compound, symmetry, system, method, atomic volume [A^3/atom], experiment
monoclinic calcium diselenite (CaSe2O5), C2/c, -, MACE-MPA-0+D3(BJ) (machine-learned potential), 16.1, CaSe2O5 (Pbca): volume = 14.98 Å³/atom (diffraction)
hexagonal Zn2C, P6_3/mmc, -, PBEsol+D3(BJ), 13.3, -
B1 tantalum carbide, -, -, DFT (r2SCAN), 11.1, volume = 11.04 Å³/atom (diffraction)
tetragonal TiVGe, I4/mmm, -, MACE-MPA-0 (machine-learned potential), 15.1, -
Ca2Ir4InGe3, P-4m2, -, DFT (r2SCAN), 18.7, -
tetragonal Ba6ZnIn2, P4_2/mnm, -, DFT (r2SCAN), 43.8, -
triclinic Al3Ga3P5As, P1, -, DFT (r2SCAN), 20.8, -
monoclinic Sc6Bi2SbTe3, C2/m, ε_biax = -4.5% in the (001) plane, hybrid DFT (HSE06), 24.6, -
trigonal ordered Hf0.5Ti0.5Cl3, P-31m, -, r2SCAN+D3(BJ), 24.7, -
rhombohedral Hf2VFe3, R-3m, -, DFT (r2SCAN), 14.9, -
triclinic C12H32Cl2MgN4O6, P-1, -, r2SCAN+rVV10, 8.9, -
tetragonal Cu2TlAlS4, I-42m, -, hybrid DFT (HSE06), 20.4, -
tetragonal PtAgIr6, P4/mmm, -, HSE12s, 14.4, -
triclinic LiAg2PbF8, P1, -, DFT (r2SCAN), 13.4, -
trigonal RbPtO6I, P312, ε_biax = -0.8% in the (11-20) plane, DFT-PBEsol, 16.4, -
tetragonal GdAgOSe, P4bm, -, DFT (r2SCAN), 18.7, -
tetragonal SrInGe, P4/nmm, -, DFT (r2SCAN), 28.5, -
CdI2-type hafnium disulfide, -, P = 1 GPa, r2SCAN+D3(BJ), 21.7, -
tetragonal Na4OBr2, I4/mmm, -, DFT (r2SCAN), 21.3, volume = 21.77 Å³/atom (diffraction)
Y5Ge0.75In2.25, P63/mcm, random alloy, DFT (r2SCAN), 28.3, -
trigonal CuScSeS, P3m1, -, r2SCAN+rVV10, 19.5, -
rhombohedral cadmium cyanamide (CdCN2), R-3m, -, PET-OMat-S (machine-learned potential), 13.7, volume = 13.10 Å³/atom (diffraction)
Y5Si2O12, C2/m, -, DFT (r2SCAN), 12.1, -
orthorhombic RuRhNiAg, Cmm2, -, DFT-PBEsol, 13.7, -